First-principles data

compound & symmetry & system & functional & volume [Å³ per atom] & measured \\
\hline
rhombohedral Li2LaCu9 & R-3m & - & r2SCAN meta-GGA & 14.5 & - \\
Cu3Ga2 & C2/m & - & r2SCAN meta-GGA & 12.8 & - \\
rhombohedral BaFeF6 & R-3m & - & r²SCAN+U & 14.0 & - \\
Pb3ZrTi2O9 & Pm & - & r2SCAN meta-GGA & 13.4 & - \\
orthorhombic KRbZnSnTe4 & I222 & - & r²SCAN+D3(BJ)-ATM & 33.9 & - \\
rhombohedral RuHg3Sn & R-3m & - & r²SCAN+rVV10 & 23.8 & - \\
tetragonal Y7BiN7 & P4/mmm & - & r2SCAN meta-GGA & 15.8 & - \\
3R-LaCuO2 & - & uniaxial strain ∥ [11-20]: +1% & HSE06 hybrid DFT & 18.2 & unstrained LaCuO2 (R-3m): volume 18.10 Å³/atom (diffraction) \\
tetragonal FrNa2SbS4 & I-42m & - & r²SCAN+rVV10 & 30.0 & - \\
monoclinic In4AlAs3Sb2 & Cm & - & r2SCAN meta-GGA & 29.7 & - \\
Hg2Zn3Se4Te & R3m & - & DFT (PBEsol) & 26.0 & - \\
orthorhombic Ti2Fe7 & Fmmm & - & PET-OMat-S (machine-learned potential) & 12.4 & - \\
trigonal KNaCu2Se2 & P-3m1 & - & r2SCAN meta-GGA & 21.9 & - \\
tetragonal PbZn4Te5 & I4/mmm & - & MACE-MPA-0 (machine-learned potential) & 27.0 & - \\
trigonal BSb3N & P321 & - & DFT (PBEsol) & 22.4 & - \\
rhombohedral PtAgF6 & R-3 & at 4 GPa & PET-OMat-S (machine-learned potential) & 13.2 & - \\
orthorhombic CaLuCuSe3 & Cmcm & - & r2SCAN meta-GGA & 22.6 & - \\
monoclinic Ba2Au6Tl3In3 & Pm & - & r²SCAN+D3(BJ)-ATM & 25.0 & - \\
AgBrCl6 & P-1 & - & r²SCAN+rVV10 & 25.2 & - \\
rhombohedral In2CoNiSb2 & R3m & +0.5% equibiaxial strain in (10-10) & DFT (PBEsol) & 19.4 & - \\
tetragonal Hf4AuZn & P4/mmm & - & r2SCAN meta-GGA & 19.9 & - \\
K3Ag3ZnF8 & R-3m & - & r2SCAN meta-GGA & 17.0 & - \\
rhombohedral ordered Sr0.25Ca0.75Pd2 & R3m & - & r2SCAN meta-GGA & 19.1 & - \\
monoclinic sodium hydrosulfide & P2_1/m & - & PBEsol+D3 & 15.9 & - \\
triclinic Bi6FeNb3O18 & P1 & - & r²SCAN+U & 13.7 & - \\
tetragonal KGaSnS4 & I-4 & - & HSE06 hybrid DFT & 28.9 & - \\
cubic TaRu3 & Pm-3m & - & DFT (PBEsol) & 14.3 & - \\
trigonal CdZn2S2Se & P3m1 & - & DFT (PBEsol) & 22.0 & - \\
trigonal Hf2TiSiC4 & P3m1 & at 2 GPa & DFT (PBEsol) & 13.5 & - \\
orthorhombic FeIr5 & Cmmm & - & PET-OMat-S (machine-learned potential) & 14.1 & - \\
Y3Pd7Ge4 & C2/m & - & r2SCAN meta-GGA & 17.7 & - \\
Sr2Ni3CuSi2 & P3m1 & - & r2SCAN meta-GGA & 18.6 & - \\